Calculated properties

At the r²SCAN+rVV10 level, neutral V_As in AsSe2 [#5] (4c site (0.13, 0, 0.44), under As-rich conditions) (remark: ends as Se on As's site beside a vacancy of Se) shows an E_f (unrelaxed) of 2.95 eV.

According to r²SCAN+rVV10, AgSnSbTe3 [P21/m] has a ρ_calc of 6.74 g/cc.

According to r2SCAN meta-GGA, MgPt6Zn8 [#148] has a principal component of the electric field gradient at the magnesium site of 2.54 ×10²¹ V/m², a (V_xx − V_yy)/V_zz at the Mg site of 0.00, a Mg quadrupolar coupling constant C_Q (absolute value) of 12.2 MHz and a highest NQR transition frequency for Mg of 3.67 MHz.

At the DFT-LDA level, CuInSiS4 [#82] shows an average electron effective mass of 0.26 mₑ.

At the DFT (PBEsol) level, TiPdAl [#194] shows a formation energy per atom of -0.7 eV per atom.

At the r2SCAN meta-GGA level, Mg3LiCu2 [#123] shows a ρ_calc of 3.438 g/cc, an average nearest-neighbour interatomic distance of 2.748 angstrom, a unit cell dimension a of 3.145 angstrom and an avg. NN distance at the Cu site (14 neighbors) of 2.916 angstrom.

At the HSE06 hybrid DFT level, MgGa2TeO6 [#15] shows a calculated direct band gap of 4.30 eV, a calculated E_g (with SOC) of 4.23 eV and a calculated E_g^dir (with SOC) of 4.26 eV.

According to r²SCAN with HSE06 band edges, amorphous Al2O3 with a Tl3Pd metal gate (remark: a learned potential made the glass; doubtful) has a φ_Bp of 4.547 eV.

According to r²SCAN+U, FeSbO3 [Pnma] has a V/N of 12 Å^3/atom.

According to r²SCAN and HSE06, CuS3O9 [Cc] (remark: signs depend on the cell's orientation) has an e31 of 0.05 C m⁻², an e32 of 0.03 C m⁻², an e33 of -0.03 C m⁻² and an e35 of -0.10 C m⁻².

At the HSE06 + SOC level, electrons in MgIn2S4 [Fd-3m] shows a thermopower at 900 K for a doping level of 1e+18 cm⁻³ of -616 μV K⁻¹, a thermopower at 900 K for a doping level of 1e+19 cm⁻³ of -418 μV K⁻¹, a thermopower at 900 K for a doping level of 1e+20 cm⁻³ of -227 μV K⁻¹ and a thermopower at 900 K for a doping level of 1e+21 cm⁻³ of -80 μV K⁻¹.

According to r²SCAN+U shifted to the HSE06 gap, BaMo2O2(P2O7)2 [#14] has a direct absorption edge (α = 1 μm⁻¹) of 3.44 eV, a calculated offset of the absorption onset above the band gap of 0.13 eV, a direct absorption edge (α = 10 μm⁻¹) of 4.64 eV, a direct absorption coefficient at 589 nm of 0.00 per μm and a photovoltaic efficiency limit of a 0.5 μm film from direct optical transitions of 0.8 %.

At the r2SCAN meta-GGA level, CrNi12Ga3 [#123] shows a shear modulus of 96.0 GPa, a tensile modulus of 249 GPa, a Poisson's ratio (μ) of 0.30, a ρ_calc of 9.09 g/cc, a bulk modulus B of 202 GPa and a Ranganathan–Ostoja-Starzewski anisotropy index of 0.87.

At the r2SCAN meta-GGA level, La3Au4Ge4 [#71] shows an average La Bader charge of 1.63 e, an average Au Bader charge of -0.93 e and an average Ge Bader charge of -0.29 e.

At the PET-OMat-S (machine-learned potential) level, Ga4SnSb2Te [#121] (at p = 2 GPa) shows a V/N of 29 Å^3/atom.

At the r²SCAN + SOC level, InVCl4 [#15] shows an orbital magnetic moment of vanadium with spins along the b axis of -0.038 Bohr magnetons.

At the BLYP level, Ru2IrSi3 [#123] (remark: doubtful: it includes the strain energy of another functional's geometry) shows a formation energy per atom of -0.2 eV per atom.

At the r²SCAN+rVV10 level, NaCa2Br5 [#63] shows a convex hull distance ΔE_hull of 50 meV per atom, an E_coh of 3.74 eV per atom and a ρ_calc of 3.02 g/cc.

At the r²SCAN+rVV10 level, Cs2GeI2Br2 [#139] shows a Ge quadrupolar coupling constant C_Q (absolute value) of 13.0 MHz, a highest NQR transition frequency for Ge of 2.17 MHz, a principal component of the electric field gradient at the iodine site of 23.7 ×10²¹ V/m², a (V_xx − V_yy)/V_zz at the I site of 0.00, an I quadrupolar coupling constant C_Q (absolute value) of 394 MHz and a highest NQR transition frequency for I of 118 MHz.

At the r2SCAN meta-GGA level, BiPtSbO6 [#163] shows a Pugh's ratio B/G of 2.37, a longitudinal sound velocity of 5.29 km s⁻¹, a transverse acoustic velocity of 2.75 km s⁻¹, an average sound velocity of 3.08 km s⁻¹, a θ_Debye of 386 K and a minimal lattice thermal conductivity (k_min) of 1.1 W/m·K.

At the r²SCAN with HSE06 band edges level, OsTa on amorphous Al2O3 (remark: a learned potential made the glass; doubtful) shows a φ_Bp of 4.37 eV.

At the HSE06 hybrid DFT level, Ge_Hf in amorphous HfSiO (atomic ratio Hf:Si:O = 16.7:16.7:66.7) (site average) (remark: this method missed its lab check; a learned potential made the glass; only 2 of 6 sites gave a value) shows a vertical (Franck–Condon) +1 → 0 transition level above the VBM of 2.11 eV and a vertical charge transition level below the CBM, charge +1 to 0 of 3.87 eV.

According to r2SCAN meta-GGA, HfCuP2 [P4/nmm] has a mean ε2 over 800–2500 nm (interband only, no Drude term) of 17.

At the HSE06+BSE level, LiSnGaF6 [P312] shows an E_B of the lowest-lying direct exciton of 1.096 eV, a spectral position of the lowest-energy bright exciton of 4.300 eV and a n_BSE(589 nm) of 1.803.

When SrZnO2 (Pnma) is measured, the band gap is 3.95 eV (nanostructure, optical absorption edge). According to HSE06 hybrid DFT, SrZnO2 [#62] has a calculated bandgap energy of 3.9 eV.

According to r2SCAN meta-GGA, Ta2Co2GaSb [#122] (temp. 300 K) has a force from third-order IFCs as % of that from second-order IFCs at classical thermal displacements of 11, a four-phonon share of heat-carrying phonon scattering in per cent of 2 and a 100 × κ_C/(κ_P + κ_C) of 1.

At the PBEsol+SOC level, TiHg [#123] shows a near-Fermi-level density of states (DOS, window half-width ≈ 0.4 eV) of 1.068 states/eV per atom, a maximum local spin moment of 0.514 Bohr magnetons and a largest absolute orbital contribution to an atom's magnetic moment of 0.006 Bohr magnetons.

According to r2SCAN meta-GGA, PrCo2Al8 [#55] has a formation energy per atom of -0.4 eV per atom.

According to r2SCAN meta-GGA, FePt6Ga [P4/mmm] has a formation energy per atom of -0.4 eV per atom.

At the r2SCAN meta-GGA level, CoNi [#12] shows a Co 3d partial density of states at the Fermi level per eV per Co atom of 0.85 and a Ni 3d partial density of states at the Fermi level per eV per Ni atom of 0.57.

According to PET-MAD-S 1.6 (machine-learned potential), Zr2Au4Ag3 [#12] has an isotropic shear modulus μ (Hill approximation) of 33.26 GPa, a modulus of elasticity (Hill average) of 91.09 GPa, a Poisson's ratio (Hill) of 0.369, a longitudinal sound speed in the polycrystalline material of 3.505 km s⁻¹, a v_t (polycrystal) of 1.596 km s⁻¹ and a θ_D^el of 203.3 K.

At the r2SCAN meta-GGA level, YPt2B2 [#15] shows a real part of the dielectric function at 633 nm of 2.6 and an Im(ε) at 633 nm of 15.